DFT results

r2SCAN+rVV10 with HSE06 band edges run on trigonal Mg3Bi2, bismuth-site oxygen (OBi), in the growth that favours it most finished: energy of formation for net charge +1 with the electron chemical potential at the VBM = 1.54 eV, energy of formation for net charge 0 with the electron chemical potential at the VBM = 1.78 eV
r2SCAN+rVV10 run on Sc5GeBi4 (I4/m) finished: dip position in the reflection spectrum = 740 nm, reflectance R(λ_dip) = 41 %
r2SCAN+rVV10 shifted to the HSE06 gap run on FrAuSe2 (P4/mbm) finished: RI (long-wavelength limit) = 2.62, optical permittivity ε_opt = 6.87, index of refraction at 589 nm = 3.22, Δn (long-wavelength limit) = 0.806, double refraction for 589 nm light = 1.526, threshold energy for direct absorption of 1 per micrometer = 2.08 eV
HSE06 hybrid DFT run on pyrite-type NiS2 (Pa-3) finished: Ni spin magnetic moment m_s = 1.52 μB [observed: ordered moment = 1.17 μB (for Ni, 4.2 K, neutron powder diffraction)]
r2SCAN meta-GGA run on ZrMn2C2 (P-3m1) finished: electron occupation of the 4d subshell per zirconium atom = 3.0, occupied Zr 4d band centre relative to E_F = -3.43 eV, electron occupation of the 3d subshell per manganese atom = 5.7, occupied Mn 3d band centre relative to E_F = -2.71 eV, electron occupation of the 2p subshell per carbon atom = 3.4, occupied C 2p band centre relative to E_F = -4.54 eV
r2SCAN meta-GGA run on YMg5Ni (Cmcm) finished: ω_p = 4.11 eV, root mean square (RMS) electron velocity on the Fermi surface = 5.42 ×10⁵ m/s, product of electrical resistivity ρ and carrier mean free path λ = 16.9 ×10⁻¹⁶ Ω m², plasma frequency along the direction where it is lowest = 3.22 eV, Drude plasma energy (maximum over directions) = 4.84 eV, ρλ product along the best axis = 12.6 ×10⁻¹⁶ Ω m²
HSE06 hybrid DFT run on m-ZrO2, tantalum–scandium defect pair (TaZr–ScZr) finished: net spin moment at charge +2 = 2 μB, net spin moment at charge +1 = 1 μB, net spin moment at charge 0 = 0 μB, net spin moment at charge -1 = 1 μB
DFT (PBEsol) run on Y2Si2O7 (P2_1/m), yttrium-site cadmium (CdY), 1 in 8 finished: ΔE_sub = 8.92 eV
r2SCAN+rVV10 with HSE06 band edges run on Au(111) on Hf-ended SrHfO3(010) (orthorhombic perovskite structure) finished: Φ_Bn = 3.33 eV
r2SCAN meta-GGA run on Cu2HfSeS2 (C2/m) finished: second-order elastic constant C44 = 15.2 GPa, second-order elastic constant C55 = 25.5 GPa, second-order elastic constant C66 = 23.0 GPa, second-order elastic constant C15 = 21.2 GPa, second-order elastic constant C25 = 10.9 GPa, second-order elastic constant C35 = 13.3 GPa
r2SCAN+U run on La2TiO5 (P2_1/c) finished: computed direct band gap = 3.24 eV
DFT (PBEsol) run on MnRhNiAl (Pmmm) finished: frequency of the lowest Γ-point optical mode (negative values denote imaginary frequencies) = 162.0 cm-1
r2SCAN meta-GGA run on Cd3ZnSe4 (R3m), on the lattice of Cd3ZnS4 (remark: without LO-TO splitting) finished: maximum zone-center phonon frequency (no LO-TO splitting) = 263 cm-1
r2SCAN+rVV10 run on Tl3Y2PuTe6 (C2/m) finished: effective hole mass along a direction tilted 3° from the normal to the a–b plane = 0.31 m₀, b-axis hole mass m_h,b = 0.53 m₀, m* of holes at 3° from the a-axis = 0.55 m₀
HSE06 hybrid DFT run on CuAlTe2 (110) with a CuGaTe2 (110) overlayer (remark: this method missed its lab check) finished: conduction-band edge of CuGaTe2 above that of CuAlTe2 = -0.66 eV
r2SCAN+D3(BJ) run on W4Se5STe2 (P1) finished: frequency of the lowest Γ-point optical mode (negative values denote imaginary frequencies) = 88.33 cm-1
r2SCAN meta-GGA run on AcCuOTe (P4/nmm), +2% biaxial strain in the (001) plane finished: static k value = 18.5
r2SCAN+rVV10 run on LaCe2I6 (P-1) finished: magnetic moment per atom = 0.33 μB per atom
r2SCAN with HSE06 band edges run on BaSrO2 (R-3m), Li on Sr's site finished: zero-phonon energy for electron capture at a centre of charge 0 = 3.19 eV
r2SCAN meta-GGA run on Ag5Se2Cl (C2/m), +2.4% biaxial strain in the (001) plane finished: computed lowest direct band-gap energy E_dir = 1.746 eV
r2SCAN meta-GGA run on Mg3Ag4In2Ga2 (P-3m1) finished: computed band gap = 0.00 eV
r2SCAN meta-GGA run on Mg2Ru5AlP2 (P4/mbm) finished: Ru–P nearest-neighbor distance = 2.26 angstrom, Ru–Al nearest-neighbor distance = 2.60 angstrom, Mg–P nearest-neighbor distance = 2.69 angstrom
RPA@r2SCAN run on Zr2RuPd (Fm-3m) finished: formation energy from the elements = -0.61 eV atom⁻¹
r2SCAN meta-GGA run on Ba3YBi2O9 (P-3m1) finished: Fermi-level DOS projected onto Ba 5d orbitals (per eV per Ba atom) = 0.001, Fermi-level DOS projected onto Y 4d orbitals (per eV per Y atom) = 0.091, Fermi-level DOS projected onto Bi 6s orbitals (per eV per Bi atom) = 0.26, Fermi-level DOS projected onto Bi 6p orbitals (per eV per Bi atom) = 0.043, Fermi-level DOS projected onto O 2p orbitals (per eV per O atom) = 0.12